With r2SCANh, we obtain for rock-salt PbTe (Fm-3m) (remark: negative for an imaginary frequency, though too near zero to be told from a real one) a zone-center TO phonon frequency of -14.6 1/cm. Experiment gives it a zone-centre TO phonon of 32 cm⁻¹. Calculations on Mg2SnSiN4 (I-42m) (-4.5% uniaxial strain along [100], other dimensions held) with r2SCAN+D3(BJ) yield a min. optical phonon freq. at Γ (imag. as negative) of 202.0 1/cm, an average high-frequency dielectric constant of 4.786 and a static refractive index n(0) averaged over directions of 2.188. With r2SCAN+rVV10, we obtain for C7H5KO5S (No. 2) a magnitude of CQ(S) of 3.01 MHz and a highest ν_NQR(S) of 1.51 MHz. Calculations on Ba3Zr2S7 (P42/mnm) (on the r2SCAN+rVV10 structure) with G0W0 from r2SCAN, plus r2SCAN's shift by spin-orbit coupling yield a calculated VBM–CBM gap of 1.89 eV. Experiment gives Ba3Zr2S7 (P42/mnm) a band gap of 1.28 eV (single crystal, 295 K, photoluminescence peak). Calculations on Nb78Ge22 glass (at.%) with r2SCAN (remark: a learned potential made the glass) yield a mass density (ρ) of 8.27 g/cm³. Calculations on CsGdTe4 (P4/nbm) (at 300 K) with r2SCAN+rVV10 yield a median vg (heat carriers, highest-κ direction) of 1.4 km s⁻¹ and a median relaxation time of heat-carrying phonons along the highest-κ direction of 10 ps. With r2SCAN, we obtain for LaMg2MnH8 (No. 164) a me* in the ab plane of 0.56 m_e and a me* along c of 1.4 m_e. With r2SCAN+rVV10 with HSE06 band edges, we obtain for a carbon-site vacancy (VC) in C9H7AgN2 (No. 4) (Wyckoff position 2a at (0.43, 0.62, 0.99), chemical potentials set by the host's decomposition phases) a formation energy E_f of the defect with charge 0 for a Fermi level at the top of the valence band of 0.71 eV, a formation energy E_f of the defect with charge -1 for a Fermi level at the top of the valence band of 5.38 eV and a formation energy E_f of the defect with charge -2 for a Fermi level at the top of the valence band of 8.56 eV. With r2SCAN+rVV10 with HSE06 band edges, we obtain for an In (001) (I4/mmm) contact to Bi4Ge3O12 (100) (I-43d) (remark: this method failed a lab check: a barrier's change between two metals on one substrate) a barrier height ΦBp of 3.07 eV. Calculations on Ba2MgZn3Al4 (No. 115) with r2SCAN yield a Drude plasma frequency of 4.72 eV, a root mean square (RMS) electron velocity on the Fermi surface of 6.86 ×10⁵ m/s, a figure of merit ρ0λ of 15.6 ×10⁻¹⁶ Ω m², a lowest free-carrier plasma energy of 4.27 eV, a maximum plasma frequency of 4.93 eV and a ρ0λ along the best axis of 13.9 ×10⁻¹⁶ Ω m². With r2SCAN with HSE06 band edges, we obtain for Ag2CdSiSe2S2 (No. 5) a Fermi-level limit for hole doping measured upward from the top of the valence band of 0.23 eV and an EC − EF at the n-type dopability limit of 0.67 eV. With PBEsol, we obtain for Ti2VSi2Ge (Cmmm) a B0 of 148 GPa.